compound & symmetry & system & observed & functional & remark & result \\
\hline
ZrCrAl6 & P4/mmm & - & - & r²SCAN & - & quadrupole coupling size (Cr) 8.65 MHz; highest NQR line (Cr) 4.32 MHz \\
Ta3Sb & Pm-3n & - & - & r2SCAN with spin–orbit coupling & The undoped crystal's own electrons and holes change the coefficient by 10 μV/K or more up to 10²¹ per cm³ at 300 K, up to 10²¹ at 600 K and up to 10²¹ at 900 K, and the second set's often at heavier doping and lower temperature too. Those values hang on the overlap, and on giving electrons and holes the same relaxation time. HSE06 gives these bands no gap & undoped Seebeck coefficient (300 K) 6 μV/K; undoped Seebeck coefficient (600 K) 13 μV/K; undoped Seebeck coefficient (900 K) 14 μV/K \\
ordered Ga0.25Al0.75N & #160 & biaxial ε_∥ = -2%, (0001) plane & Ga0.25Al0.75N (alloy, wurtzite, P63mc): band gap = 5.25 eV (film, 300 K, deep-UV photoluminescence) & evGW@r2SCAN & - & calculated band gap 4.46 eV \\
B0.9Ti0.1O1.55/GaP insulator-semiconductor interface & - & - & - & r2SCAN with hybrid band edges & a learned potential made the glass; this method failed its lab check & electron barrier 2.242 eV; hole barrier 4.193 eV \\
Sr2Sb & #139 & - & - & r2SCAN with spin–orbit coupling & The undoped crystal's own electrons and holes change the coefficient by 10 μV/K or more up to 10²⁰ per cm³ at 300 K, up to 10²¹ at 600 K and up to 10²¹ at 900 K, and the second set's often at heavier doping and lower temperature too. Those values, of which some even have their sign reversed, hang on the overlap, and on giving electrons and holes the same relaxation time. r2SCAN can close a real gap & undoped conductivity over relaxation time (a, 300 K) 33 ×10¹⁸ per Ω m s; undoped conductivity over relaxation time (a, 600 K) 41 ×10¹⁸ per Ω m s; undoped conductivity over relaxation time (a, 900 K) 46 ×10¹⁸ per Ω m s; undoped conductivity over relaxation time (c, 300 K) 3.9 ×10¹⁸ per Ω m s; undoped conductivity over relaxation time (c, 600 K) 4.0 ×10¹⁸ per Ω m s; undoped conductivity over relaxation time (c, 900 K) 4.3 ×10¹⁸ per Ω m s \\
BaMgO2 & #63 & oxygen-site fluorine, 4c (0, 0.69, 0.25) & - & HSE & - & transition level above valence band (+1/0) 4.65 eV; transition level below conduction band (+1/0) 0.03 eV \\
Sr2NiTeO6 & I4/m & - & - & r2SCAN+U & - & largest atomic moment 1.71 μB; magnetisation 0.00 T; lead of parallel spins over the best other order -21 meV per magnetic atom \\
platinum & #194 & - & - & r²SCAN & - & nearest neighbours (Pt–Pt) 2.76 Å \\
Cu2ZnSnSe4 & I-42m & -2.4% uniaxial strain along [110] & - & vdW-DF-C09 & - & lowest optical phonon at the zone centre (negative if imaginary) 42.62 cm⁻¹ \\
Sc3CoC4 & #71 & - & - & r²SCAN & - & mean interband ε2 from 800 to 2500 nm 16 \\
C12H12CoN2O6V2 & #2 & - & - & r2SCAN+rVV10 & - & electrons per atom (filled shells, N 2p) 3.5; band centre from the valence band top (filled shells, N 2p) -5.14 eV; electrons per atom (filled shells, H 1s) 0.7; band centre from the valence band top (filled shells, H 1s) -6.29 eV; electrons per atom (filled shells, Co 3d) 7.2; band centre from the valence band top (filled shells, Co 3d) -2.12 eV \\
Ta2.625Ru0.375N5 & Cmcm & random alloy & - & r²SCAN & - & volume 12.7 Å³ per atom \\
IrGaSn3 & #12 & - & - & r²SCAN & metallic, and in good metals electrons carry most of the heat & bulk over shear modulus 2.22; longitudinal sound speed 3.89 km/s; transverse sound speed 2.06 km/s; mean sound speed 2.31 km/s; Debye temperature 244 K; minimum lattice thermal conductivity 0.56 W/(m K) \\
Rb2CsNbO4 & #82 & - & - & GGA-PBEsol & - & energy relative to the I-42m order 14.04 meV/atom \\
HfZrO4 (101) (P-1) [baddeleyite (-101)] covered by MgH2 (101) (P42/mnm) & - & - & - & r2SCAN+rVV10 & - & work of separation 1.35 J/m²; shortest distance across 1.86 Å; interface dipole 0.53 eV \\
BaMg3Au & #11 & - & - & r²SCAN & - & calculated band gap 0.00 eV \\